Computed values

Sc5Bi2As (space group Pnma) by DFT-r2SCAN → energy above hull 0.0 meV/atom, cohesive energy 4.36 eV/atom, states at Fermi level 0.72 per eV per atom, unenhanced Sommerfeld coefficient 13.52 mJ/(mol K²), density 6.50 g/cm³, formation energy with spin-orbit coupling -0.893 eV/atom
Pa<sub>3</sub>N<sub>4</sub>Se (space group P4/mmm) by DFT-r2SCAN → energy above hull 0.0 meV/atom, cohesive energy 7.12 eV/atom, states at Fermi level 0.19 per eV per atom, unenhanced Sommerfeld coefficient 3.60 mJ/(mol K²), density 10.51 g/cm³, formation energy with spin-orbit coupling -2.038 eV/atom
Pd14FeNb (space group P4/mmm, #123) by DFT-r2SCAN → energy above hull 37 meV/atom, cohesive energy 4.46 eV/atom, states at Fermi level 0.86 per eV per atom, unenhanced Sommerfeld coefficient 32.5 mJ/(mol K²), density 11.41 g/cm³
Pd6Cu2Ge (space group C2/m) by DFT-r2SCAN → energy above hull 38 meV/atom, cohesive energy 4.25 eV/atom, states at Fermi level 0.39 per eV per atom, unenhanced Sommerfeld coefficient 8.37 mJ/(mol K²), density 10.92 g/cm³
Ca2Ni2In (space group C2/c) by DFT-r2SCAN → energy above hull 32 meV/atom, cohesive energy 3.45 eV/atom, states at Fermi level 0.53 per eV per atom, unenhanced Sommerfeld coefficient 6.25 mJ/(mol K²), density 4.98 g/cm³
ruthenia (space group P4<sub>2</sub>/mnm), double counting: following, bands: pbesol, kelvin: 600 by PBEsol+DMFT at 600 K with no U on the anions, paramagnetic → paramagnet's gap by DMFT 0.0 eV, mass enhancement by DMFT 1.20, electronic heat capacity coefficient γ by DMFT, per formula unit 5.1 mJ/(mol K²), paramagnet's largest lasting local moment along one axis by DMFT 0.20 μB, largest instantaneous local moment along one axis by DMFT 1.51 μB [expt.: RuO2 (P42/mnm): Sommerfeld coefficient = 5.13 mJ/(mol K²) (from 1.1 to 10 K, from the heat capacity, on a single crystal); RuO2 (rutile, P42/mnm): band gap = 0 eV (metallic, no gap)]
Sr2YBiO6 (space group P21/c) by DFT-r2SCAN → isochoric heat capacity (50 K) 43 J/(mol K), isochoric heat capacity (100 K) 105 J/(mol K), isochoric heat capacity (200 K) 176 J/(mol K), isochoric heat capacity (298 K) 208 J/(mol K), isochoric heat capacity (600 K) 237 J/(mol K), isochoric heat capacity (1000 K) 245 J/(mol K)
Ba6TeSe5 (space group C2/m) by r2SCAN+rVV10 → vibrational entropy (50 K) 97 J/(mol K), vibrational entropy (100 K) 247 J/(mol K), vibrational entropy (200 K) 437 J/(mol K), vibrational entropy (298 K) 553 J/(mol K), vibrational entropy (600 K) 761 J/(mol K), vibrational entropy (1000 K) 913 J/(mol K)
niobium trisulphide (NbS3) (space group Cmcm) by r2SCAN+rVV10 → energy above hull 54 meV/atom, cohesive energy 4.92 eV/atom, states at Fermi level 0.27 per eV per atom, unenhanced Sommerfeld coefficient 2.56 mJ/(mol K²), density 4.27 g/cm³ [expt.: NbS3 (distorted ZrSe3 type, P-1): density = 4.143 g/cm³]
La3MgAg4 (space group P4/mmm) by DFT-r2SCAN → energy above hull 69 meV/atom, cohesive energy 3.33 eV/atom, states at Fermi level 0.81 per eV per atom, unenhanced Sommerfeld coefficient 15.36 mJ/(mol K²), density 7.15 g/cm³
holmium scandium sulfide (HoScS<sub>3</sub>) (space group Pnma) by DFT-r2SCAN → vibrational entropy (50 K) 16.0 J/(mol K), vibrational entropy (100 K) 47.5 J/(mol K), vibrational entropy (200 K) 106.5 J/(mol K), vibrational entropy (298 K) 150.0 J/(mol K), vibrational entropy (600 K) 233.0 J/(mol K), vibrational entropy (1000 K) 295.5 J/(mol K)
MnFeGa2 (space group P4/mmm) by DFT-r2SCAN → energy above hull 0.0 meV/atom, cohesive energy 3.58 eV/atom, states at Fermi level 0.44 per eV per atom, unenhanced Sommerfeld coefficient 4.16 mJ/(mol K²), density 7.74 g/cm³
Ca4H5F3 (space group P-43m) by DFT-PBEsol → mean electronic relative permittivity 3.251, mean linear thermal expansion coefficient at 300 K 15.74 10⁻⁶/K, mean Grüneisen parameter at 300 K 1.405, heat capacity at constant pressure at 300 K 195.1 J/(mol K), entropy at 298.15 K 194.4 J/(mol K), long-wavelength refractive index (mean over directions) 1.803
stibiopalladinite (Pd<sub>5</sub>Sb<sub>2</sub>) by DFT-r2SCAN → energy above hull 2 meV/atom, cohesive energy 4.10 eV/atom, states at Fermi level 0.32 per eV per atom, unenhanced Sommerfeld coefficient 5.32 mJ/(mol K²), density 10.84 g/cm³, formation energy with spin-orbit coupling -0.439 eV/atom [expt.: Pd5Sb2 (stibiopalladinite, P63cm): density = 10.8 g/cm³ (calculated from X-ray cell)]
A15 V<sub>3</sub>Pt by PBEsol+DMFT → electronic heat capacity coefficient γ 21.840 mJ/(mol K²)
W-Ni-Rh compound WNi<sub>2</sub>Rh<sub>6</sub> (space group C2/m) by DFT-r2SCAN → energy above hull 49 meV/atom, cohesive energy 5.64 eV/atom, states at Fermi level 1.01 per eV per atom, unenhanced Sommerfeld coefficient 21.51 mJ/(mol K²), density 12.79 g/cm³, formation energy with spin-orbit coupling -0.087 eV/atom
compound FeAl<sub>6</sub> by DFT-r2SCAN → volume change on forming from the elements -4.32 %, heat of formation -87.08 kJ/mol, energy above competing phases -8.75 kJ/mol, Young's modulus 168.600 GPa, bulk modulus 118.3 GPa, shear modulus 66.8 GPa
Mg-Rh-Pd-Cu compound MgRhPdCu (space group F-43m) by DFT-r2SCAN → energy above hull 91 meV/atom, cohesive energy 4.07 eV/atom, states at Fermi level 0.80 per eV per atom, unenhanced Sommerfeld coefficient 7.56 mJ/(mol K²), density 8.86 g/cm³
LaPdIrO6 (space group P-31c) by DFT-r2SCAN → isochoric heat capacity (50 K) 34.2 J/(mol K), isochoric heat capacity (100 K) 75.6 J/(mol K), isochoric heat capacity (200 K) 138.6 J/(mol K), isochoric heat capacity (298 K) 173.7 J/(mol K), isochoric heat capacity (600 K) 208.8 J/(mol K), isochoric heat capacity (1000 K) 218.7 J/(mol K)
hcp cobalt metal (Co), strained +1.5% in shear between [1-100] and [0001] by PBEsol+DMFT → electronic heat capacity coefficient γ 12.96 mJ/(mol K²) [expt.: unstrained Co (P63/mmc): Sommerfeld coefficient = 4.5 mJ/(mol K²)]
InNbSeS (space group P3m1) by DFT-r2SCAN → energy above hull 27 meV/atom, cohesive energy 4.50 eV/atom, states at Fermi level 0.39 per eV per atom, unenhanced Sommerfeld coefficient 3.68 mJ/(mol K²), density 5.92 g/cm³
cobalt palladium sulfide (Co<sub>4</sub>PdS<sub>8</sub>) (space group C2/m) by DFT-r2SCAN → energy above hull 70 meV/atom, cohesive energy 4.00 eV/atom, states at Fermi level 0.24 per eV per atom, unenhanced Sommerfeld coefficient 7.4 mJ/(mol K²), density 4.81 g/cm³
scandium copper gallium germanide (Sc<sub>3</sub>CuGa<sub>3</sub>Ge<sub>2</sub>) (space group P-62m) by DFT-r2SCAN → energy above hull 27 meV/atom, cohesive energy 4.22 eV/atom, states at Fermi level 0.39 per eV per atom, unenhanced Sommerfeld coefficient 8.28 mJ/(mol K²), density 5.95 g/cm³
gadolinium nickel silicide (GdNiSi<sub>2</sub>) (space group Cmcm) by DFT-r2SCAN → energy above hull 0.0 meV/atom, cohesive energy 5.35 eV/atom, states at Fermi level 0.35 per eV per atom, unenhanced Sommerfeld coefficient 3.28 mJ/(mol K²), density 6.90 g/cm³